DFT results

crystal	space group	case	functional	remark	result	lab value
trigonal ordered Mg0.5Zn1.5IrGe	#156	-	r2SCAN meta-GGA	-	states at the Fermi level per eV per atom of its element (Ir 5d) 0.25; states at the Fermi level per eV per atom of its element (Zn 3d) 0.006; states at the Fermi level per eV per atom of its element (Ge 4s) 0.035; states at the Fermi level per eV per atom of its element (Ge 4p) 0.25	-
tetragonal GaPd2La2	#127	-	r2SCAN meta-GGA	-	nearest neighbours (Pd–Pd) 2.80 Å; nearest neighbours (La–Pd) 2.88 Å; nearest neighbours (Pd–Ga) 3.04 Å	-
tetragonal germanium disulfide	#122	S-site N (NS), in the growth limit that most favours this defect	r²SCAN with HSE06 band edges	-	formation energy with Fermi level at valence band top (charge +3) 1.86 eV; formation energy with Fermi level at valence band top (charge +2) 2.62 eV; formation energy with Fermi level at valence band top (charge 0) 3.06 eV; formation energy with Fermi level at valence band top (charge -1) 4.28 eV	-
tetragonal Zn3Ag2Hf	#123	-	r2SCAN meta-GGA	-	absorption of a small sphere in water (400 to 700 nm) 24 μm²/μm³; absorption of a small sphere in water (700 to 1350 nm) 2.9 μm²/μm³	-
Cu7Cd4As	Pnnm	-	r2SCAN meta-GGA	-	states at the Fermi level per eV per atom of its element (Cu 3d) 0.078; states at the Fermi level per eV per atom of its element (Cd 4d) 0.006; states at the Fermi level per eV per atom of its element (As 4s) 0.055; states at the Fermi level per eV per atom of its element (As 4p) 0.25	-
hexagonal Al12Co4Y3	#194	-	r2SCAN meta-GGA	-	bulk modulus 121 GPa	-
tetragonal Na2RbPS4	#114	-	r²SCAN with spin–orbit coupling	-	valence spin splitting 7 meV; valence spin splitting coefficient α 0.07 eV Å; conduction spin splitting 0.00 meV	-
monoclinic ZnLi2SiS2Se2	#5	-	GGA-PBEsol	-	theoretical smallest direct gap 2.308 eV	-
monoclinic NiAgF5	#15	-	r²SCAN+U shifted to the HSE06 gap	-	refractive index at long wavelengths 2.30; electronic permittivity 5.28; refractive index at 589 nm 2.46; birefringence at long wavelengths 1.152; birefringence at 589 nm 1.508; onset of direct absorption at 1 per μm 1.49 eV	-
double perovskite barium nickel tungstate	-	-	r²SCAN+U	-	rms displacement along one axis at 0 K (Ba) 0.034 Å; rms displacement along one axis at 0 K (Ni) 0.040 Å; rms displacement along one axis at 0 K (W) 0.026 Å; rms displacement along one axis at 0 K (O) 0.056 Å	-
orthorhombic Ir4RuFe3	#51	-	r2SCAN meta-GGA	-	field gradient Vzz (Ru) 2.50 ×10²¹ V/m²; field gradient's asymmetry (Ru) 0.68; quadrupole coupling size (Ru) 27.8 MHz; highest NQR line (Ru) 7.77 MHz	-
B2 MnNi	Pm-3m	-	r²SCAN, at 300 K with vibrations	-	volume at 300 K with vibrations by r2SCAN 12.59 Å³ per atom	volume 13.23 Å³/atom (diffraction)
tetragonal InZrSc2B	#123	-	r2SCAN meta-GGA	-	mean interband ε2 from 800 to 2500 nm 24	-
orthorhombic RbPSeS2	#71	-	r²SCAN+rVV10	-	mean phonon frequency (Rb) 67 cm-1; mean phonon frequency (P) 391 cm-1; mean phonon frequency (Se) 140 cm-1; mean phonon frequency (S) 215 cm-1	-
orthorhombic CdAg2GeS4	#33	-	r²SCAN+rVV10	-	theoretical widest gap near the Fermi level 1.311 eV; theoretical gap between filled and empty levels 1.311 eV	band gap 2.32 eV (orthorhombic, Pna2_1)
Be2Sc2CO3	P21	-	HSE06 hybrid DFT	-	theoretical band gap 0.9 eV	-
orthorhombic Sn2HfO6	#58	temperature: 300, grain: 20	Boltzmann equation in PET-MAD, on a structure that the potential relaxed and DFT didn't	-	mean lattice thermal conductivity in grains of 20 nm at 300 K by the Boltzmann equation in a learned potential 7.66 W/(m K)	-
monoclinic SiWO5	#15	Si-site Ge (GeSi), 1 of 4 replaced	HSE06 hybrid DFT	-	theoretical widest gap near the Fermi level 3.888 eV; theoretical gap between filled and empty levels 3.888 eV	-
tetragonal GaRu3Mo2	#123	-	r2SCAN meta-GGA	metallic, and in good metals electrons carry most of the heat	bulk over shear modulus 2.54; longitudinal sound speed 6.15 km/s; transverse sound speed 3.12 km/s; mean sound speed 3.50 km/s; Debye temperature 430 K; minimum lattice thermal conductivity 1.2 W/(m K)	-
simple cubic barium bismuthate	-	-	r²SCAN+rVV10	-	least plasma energy over polarisations 4.09 eV; ratio of the second-greatest to the greatest of the three principal plasma energies 1; share of sunlight that a flat surface absorbs 51 %; transmittance of daylight through a film 10 nm thick 97 %; plasmonic quality −ε1/ε2 at 633 nm 0.00; reflectance at 633 nm 1 %	-
monoclinic VTi2TeSe4	#12	-	r²SCAN+rVV10	-	largest atomic moment 2.20 μB; magnetisation 0.03 T; size of the spin polarisation at Fermi level 73 %; lead of parallel spins over the best other order -25 meV per magnetic atom	-
hexagonal GaBaGe	#187	-	r2SCAN meta-GGA	-	absorption of a small sphere in water (400 to 700 nm) 13 μm²/μm³; absorption of a small sphere in water (700 to 1350 nm) 9.0 μm²/μm³	-
orthorhombic FeNb2Si2	#71	-	r2SCAN meta-GGA	-	elastic constant (C44) 140 GPa; elastic constant (C55) 79.8 GPa; elastic constant (C66) 163 GPa	-
K2C2O4·H2O	C2/c	electrons	r²SCAN with spin–orbit coupling	The electrons are so heavy that they may hop rather than move in bands, which the calculation assumes	Seebeck coefficient at 300 K (doping 1e+18 per cm³) -743 μV/K; Seebeck coefficient at 300 K (doping 1e+19 per cm³) -545 μV/K; Seebeck coefficient at 300 K (doping 1e+20 per cm³) -346 μV/K; Seebeck coefficient at 300 K (doping 1e+21 per cm³) -145 μV/K	-